Simulation summary

## HgZnS2 (Pmn21)
GW (G0W0@r2SCAN) results
calculated least direct gap: 1.53 eV
quasiparticle weight at valence top: 0.75
quasiparticle weight at conduction bottom: 0.79
calculated band gap with spin-orbit coupling: 1.52 eV
calculated least direct gap with spin-orbit coupling: 1.52 eV

## Pb₃O₂Br₂ (Pnma)
r2SCAN+rVV10 results
calculated least direct gap: 2.69 eV
calculated band gap with spin-orbit coupling: 2.42 eV

## NaCuScCl₆ (C2)
HSE06 results
calculated least direct gap: 2.97 eV

## KTi₂Cl₇ (P2₁/m)
HSE06 results
calculated least direct gap: 2.75 eV

## SrIn₂As₂ (P2/m)
r2SCAN+rVV10 results
calculated least direct gap: 0.67 eV

## LiCuAsP3 (Pc)
HSE06 results
calculated least direct gap: 1.77 eV

## CdZn3O4 (P3m1)
HSE06 results
calculated least direct gap: 1.70 eV
calculated band gap with spin-orbit coupling: 1.69 eV
measured: CdZn3O4 (alloy, P63mc): band gap = 2.46 eV (film, near-band-edge luminescence)

## KCuPdO₂ (Imma)
HSE06 results
calculated least direct gap: 3.22 eV
calculated band gap with spin-orbit coupling: 2.68 eV

## lanthanum tantalum oxynitride (Pmc2₁)
HSE06 results
calculated least direct gap: 2.46 eV
calculated band gap with spin-orbit coupling: 2.00 eV
calculated least direct gap with spin-orbit coupling: 2.43 eV
measured: LaTaON2 (alloy, Imma): band gap = 2.0 eV (optical measurement); LaTaON2 (perovskite): optical gap = 2.0 eV (powder, from absorption onset wavelength, diffuse reflectance)

## Lu₃AlO₆ (R3̄)
r²SCAN results
calculated least direct gap: 5.09 eV

## Na₂SnTeS₄ (I4̄)
r2SCAN+rVV10 results
calculated least direct gap: 2.07 eV
calculated band gap with spin-orbit coupling: 2.00 eV

## CaTe (P63/mmc)
HSE06 results
calculated least direct gap: 3.16 eV

## Sr2CdAs2 (Cmc21)
r2SCAN+rVV10 results
calculated least direct gap: 0.98 eV

## sodium selenate (Cmcm)
HSE06 results
calculated least direct gap: 5.72 eV
calculated band gap with spin-orbit coupling: 5.57 eV

## Zn2Br3Cl (Pmm2)
HSE06 results
calculated least direct gap: 4.32 eV
calculated band gap with spin-orbit coupling: 4.23 eV

## Sn₃VO₅ (P4mm)
r2SCAN+U+rVV10 results
calculated least direct gap: 1.66 eV

## Ba2GeSi3O10 (P21)
r²SCAN results
calculated least direct gap: 5.07 eV

## CdZnIn4Se4S4 (P-4)
HSE06 results
calculated least direct gap: 2.18 eV

## Cs₂KDyCl₆ (Fm3̄m)
r2SCAN+rVV10 results
remark: 4f levels left out
calculated least direct gap: 5.84 eV

## BaCo₂F₆ (Fm3̄m)
HSE06 results
calculated least direct gap: 5.03 eV
density: 4.58 g/cm³
energy above competing phases: 35 meV/atom

## inverse spinel nickel cobaltite (Imma)
HSE06 results
calculated least direct gap: 3.37 eV

## tetragonal barium molybdate
HSE06 results
calculated least direct gap: 5.59 eV
calculated band gap with spin-orbit coupling: 5.58 eV
measured: optical gap = 4.43 eV (at an unstated temperature, by optical absorption, on a single crystal), optical gap = 4.47 eV (scheelite, powder, ball-milled 30 min at 850 rpm, crystallite size 27 nm, UV-Vis absorption)

## YAg₂ScO₄ (P2/c)
r²SCAN results
calculated least direct gap: 2.86 eV

## MgPtO₃ (Cmcm)
HSE06 results
calculated least direct gap: 3.61 eV
calculated band gap with spin-orbit coupling: 3.36 eV
calculated least direct gap with spin-orbit coupling: 3.65 eV

## KIn(SeO₃)₂ (Pnma)
HSE06 results
calculated least direct gap: 4.80 eV
calculated band gap with spin-orbit coupling: 4.80 eV

## Sn₄(C₂O₄)(PO₄)₂ (P2₁/c)
HSE06 results
calculated least direct gap: 3.29 eV
calculated band gap with spin-orbit coupling: 3.29 eV
calculated least direct gap with spin-orbit coupling: 3.29 eV

## Na₂GdTbO₄ (I4̄m2)
r²SCAN results
remark: 4f levels left out
calculated least direct gap: 4.55 eV

## CoSn(BO₃)₂ (R3̄)
HSE06 results
calculated least direct gap: 4.72 eV
calculated band gap with spin-orbit coupling: 4.47 eV

## K₂CeSc₂Se₆ (C2/m)
HSE06 results
calculated least direct gap: 2.03 eV
calculated band gap with spin-orbit coupling: 1.75 eV
calculated least direct gap with spin-orbit coupling: 1.83 eV

## Cs3AlTi2O7 (C2/c)
r²SCAN results
calculated least direct gap: 5.04 eV

## CaZnIrO₅ (C2/c)
r²SCAN results
calculated least direct gap: 0.52 eV
calculated band gap with spin-orbit coupling: 0.25 eV

## CsRbK₂OBr₂ (I4mm)
HSE06 results
calculated least direct gap: 2.31 eV
calculated band gap with spin-orbit coupling: 2.30 eV